DFT results

tetragonal Zr₃SiO₈ (I-42m, #121), chlorine replacing oxygen, site multiplicity 8, Wyckoff letter i, coordinates 0.2, 0.2, 0.42 | r2SCAN with HSE06 band edges (remark: further charges may be stable) | unpaired-spin count for q = +1 0.00 | unpaired-spin count for q = 0 1
tetragonal Ba₄Hf₃O₁₀ (I4/mmm, #139), sheared by +2.25% between the [100] and [001] axes | DD-r2SCANH+SOC | calculated E_gap 6.17 eV
B2 FeSi, -2% equibiaxial strain in (111) | rev-vdW-DF2 | cell volume per atom 10.2 A^3/atom
monoclinic Ac₄TiO₄Se₄ (C2/m, #12) | r2SCAN meta-GGA | average QTAIM atomic volume of Ac 23.3 Å3 | average QTAIM atomic volume of Ti 9.1 Å3 | average QTAIM atomic volume of O 13.7 Å3 | average QTAIM atomic volume of Se 37.6 Å3
orthorhombic BaGa₄O₇ (Pmn2₁, #31), nitrogen replacing oxygen, site multiplicity 4, Wyckoff letter b, coordinates 0.23, 0.85, 0.36 | HSE06 hybrid DFT | (+1/0) thermodynamic transition level above the valence band edge 1.03 eV | (+1/0) thermodynamic transition level below the conduction band edge 3.55 eV | (0/-1) thermodynamic transition level above the valence band edge 2.06 eV | (0/-1) thermodynamic transition level below the conduction band edge 2.52 eV
α-Al₂O₃ (R-3c, #167), carbon–hydrogen defect pair (C_Al–Hᵢ) | HSE06 hybrid DFT (remark: the host may rearrange around C_Al–H_i(-3); the host may rearrange around C_Al(-2)) | E_b for C_Al⁻² + Hᵢ⁻¹ ⇌ (C_Al–Hᵢ)⁻³ (isolated defects minus complex) 3.42 eV
InAlP2 (P-4m2), Mg on In's site, in the growth that favours it most | r2SCAN with HSE06 band edges | defect formation energy of the +1 charge state for E_F at the valence band edge 1.93 eV | defect formation energy of the 0 charge state for E_F at the valence band edge 1.38 eV | defect formation energy of the -1 charge state for E_F at the valence band edge 1.45 eV
orthorhombic ZrCuGe (Pnma, #62) | r2SCAN meta-GGA | Re ε_r at 633 nm wavelength 7.2 | Im(ε) at 633 nm 20
tetragonal Hf₂NbIn (P4/mmm, #123) | r2SCAN meta-GGA | plasma frequency ω_p 4.50 eV | r.m.s. Fermi speed 4.43 ×10⁵ m/s | bulk resistivity × electron mean free path 11.4 ×10⁻¹⁶ Ω m² | ω_p,min 3.08 eV | maximum plasma energy ħω_p 5.07 eV | ρ_0λ along the best axis 9.12 ×10⁻¹⁶ Ω m²
rhombohedral K₃MnO₃Se (R3c, #161) | r2SCAN meta-GGA | average electron effective mass 28.00 m_e
Ag3TaSe2S2 (Cmm2) | r2SCAN+rVV10 | V_zz(Ta) 4.10 ×10²¹ V/m² | η of the EFG at Ta 0.86 | magnitude of C_Q(Ta) 315 MHz | maximum tantalum nuclear quadrupole resonance (NQR) frequency 62.0 MHz | V_zz(Se) -3.38 ×10²¹ V/m² | η of the EFG at Se 0.06
monoclinic HgZn₂Te₃ (Cc, #9) | HSE06+D3 | calculated smallest direct band-gap energy E_g,dir 1.56 eV | calculated energy gap including spin-orbit interaction 1.25 eV | crystal density 6.74 g/cm^3 | formation energy with respect to competing phases 3 meV/atom
tetragonal Mn₂PtAl (I4/mmm, #139) | r2SCAN meta-GGA | enthalpy of formation -0.60 eV per atom
orthorhombic PtTe₅ (Cmmm, #65), at 1.5 gigapascals | rVV10 | cell volume per atom 29.9 A^3/atom
orthorhombic WSF₄ (Pca2₁, #29) | HSE06 hybrid DFT | calculated smallest direct band-gap energy E_g,dir 4.19 eV | calculated energy gap including spin-orbit interaction 4.04 eV | calculated minimum direct band gap with spin-orbit coupling 4.04 eV
trigonal HfVS₄ (P-3m1, #164) | DFT (PBEsol) | net magnetic moment μ 0.17 μB per atom
monoclinic ordered Bi₂Se₀.₅S₂.₅ (C2/m, #12) | r2SCAN+rVV10 (remark: without LO-TO splitting) | top zone-centre optical mode 281 cm^-1
rhombohedral Sr₂AuAs (R-3m, #166) | r2SCAN+rVV10 | cell volume per atom 31.6 A^3/atom
NdS(100)/bcc W(110) interface, coincidence cell 3 | r2SCAN+rVV10 | ideal work of separation 2.01 J/m2 | shortest distance across the interface 2.55 Å | contact potential difference Φ(NdS) − Φ(W) -2.67 eV
SrS3 (Aea2), F on S's site, site 8b at 0.14 0.17 0.64, in the growth that favours it most | r2SCAN+rVV10 with HSE06 band edges (remark: further charges may be stable) | defect formation energy of the 0 charge state for E_F at the valence band edge 1.06 eV | defect formation energy of the -1 charge state for E_F at the valence band edge 1.27 eV
monoclinic P₂NHF₄ (P2₁/c, #14) | r2SCAN+rVV10 | electron effective mass at 7° from the c axis 1.5 m_e | effective mass of electrons along the crystallographic b axis 2.6 m_e | electron eff. mass (7° off the (100) normal) 3.7 m_e
hexagonal CaNi₂Al₃ (P6/mmm, #191) | r2SCAN meta-GGA | closest Ni–Al contact distance 2.49 Å | closest Ca–Ni contact distance 3.09 Å
YP(100)/Ni₃Sn₄(001) interface | r2SCAN+rVV10 | ideal work of separation 1.29 J/m2 | shortest distance across the interface 2.27 Å | contact potential difference Φ(YP) − Φ(Ni₃Sn₄) -0.38 eV
Cs2ThBr6 (P-3m1) | HSE06 hybrid DFT | calculated smallest direct band-gap energy E_g,dir 5.25 eV | calculated energy gap including spin-orbit interaction 5.16 eV | calculated minimum direct band gap with spin-orbit coupling 5.16 eV
Cmcm HfSi2(010) on Fd-3m LaNi2(100) | r2SCAN+rVV10 | ideal work of separation 3.96 J/m2 | shortest distance across the interface 2.26 Å | contact potential difference Φ(HfSi₂) − Φ(LaNi₂) 2.01 eV
monoclinic C₉H₁₁AlN₂ (C2/m, #12) | r2SCAN+rVV10 shifted to the HSE06 gap | long-wavelength refractive index 1.76 | high-frequency dielectric constant 3.10 | n at 589 nm 1.81 | long-wavelength birefringence 0.372 | birefringence at 589 nm 0.429 | ν_d 19
orthorhombic Hf₃NbCN₃ (Pmmm, #47), cell parameters taken from Hf₃ZrCN₃ | HSE06 hybrid DFT | calculated E_gap 0.00 eV
tetragonal ordered Zr₀.₅Ti₀.₅O₂ (I4₁/a, #88) | r2SCAN meta-GGA | rate of change of the band gap with pressure 5.2 meV/GPa | calculated slope of E_g versus the natural logarithm of volume -1.06 eV | calculated volume deformation potential of the minimum direct band gap -1.74 eV | bulk modulus under hydrostatic loading 205 GPa [experimental value: Zr0.5Ti0.5O2 (columbite-type (alpha-PbO2), disordered cations, Pbcn): bulk modulus = 144 GPa (ceramic, 300 K, high-pressure x-ray diffraction)]
orthorhombic CuHg₂AlTe₄ (Pmn2₁, #31), hydrogen interstitial, growth conditions most conducive to defect formation | r2SCAN+rVV10 with HSE06 band edges | defect formation energy with E_F halfway between the VBM and CBM 1.73 eV
monoclinic Hf₂Nb₂CN₂ (C2, #5), phosphorus replacing carbon, 1 in every 5 substituted | r2SCAN+SOC | D(E) averaged from about 0.4 eV below to about 0.4 eV above E_F 0.405 states/eV per atom
orthorhombic Ba₆AgAu₅ (Immm, #71) | r2SCAN meta-GGA | Ba 5d contribution to N(E_F) in states per eV per Ba atom 1.13 | Ag 4d contribution to N(E_F) in states per eV per Ag atom 0.036 | Au 5d contribution to N(E_F) in states per eV per Au atom 0.058
Co3Al3Si4 (Im-3m) | r2SCAN meta-GGA | mean Bader effective charge Q_B of Co -2.22 e | mean Bader effective charge Q_B of Al 1.78 e | mean Bader effective charge Q_B of Si 0.34 e